Simulation summary

Q: What does DFT (r2SCAN) give for Hf3ZrN (Pmn21)?
A: The V/N is 19 Å3/atom.

In experiments on NiSn (P63/mmc), the volume is 18.18 Å³/atom (diffraction).
Task: estimate the DFT (r2SCAN) result for orthorhombic NiSn (Cmcm).
Answer: V/N 16 Å3/atom

Q: What does DFT (r2SCAN) give for hexagonal Pd<sub>2</sub>Ge<sub>3</sub> (P6<sub>3</sub>/mmc)?
A: The V/N is 18 Å3/atom.

Task: estimate the DFT (r2SCAN) result for tetragonal BaRhBN (P4/nmm).
Answer: V/N 16 Å3/atom

In the lab, NaSbS2 (P-1) shows a volume of 23.95 Å³/atom (diffraction).
Task: estimate the DFT (r2SCAN) result for NaSbS2 (C2/m).
Answer: V/N 24 Å3/atom

Task: estimate the DFT (r2SCAN) result for orthorhombic ordered KCuS<sub>0.5</sub>Se<sub>0.5</sub> (Amm2).
Answer: V/N 29 Å3/atom

Task: estimate the DFT (r2SCAN) result for NaSr₂DyF₈ (I-4m2).
Answer: V/N 15 Å3/atom

Task: estimate the r²SCAN+SOC result for hexagonal LuCuSn (P6<sub>3</sub>mc).
Answer: V/N 20 Å3/atom

Task: estimate the DFT (r2SCAN) result for monoclinic La<sub>3</sub>O<sub>2</sub>Se<sub>2</sub> (C2/m).
Answer: V/N 23 Å3/atom

Task: estimate the DFT (r2SCAN) result for Si4Ge3C (Cm).
Answer: V/N 18 Å3/atom

Q: What does MS1 give for orthorhombic NaLiPd<sub>3</sub>O<sub>4</sub> (Imm2)?
A: The V/N is 12 Å3/atom.

Task: estimate the MACE-MPA-0+D3(BJ) (machine-learned potential) result for monoclinic C<sub>4</sub>H<sub>4</sub>Cl<sub>2</sub>HgN<sub>2</sub> (C2/c).
Answer: V/N 14 Å3/atom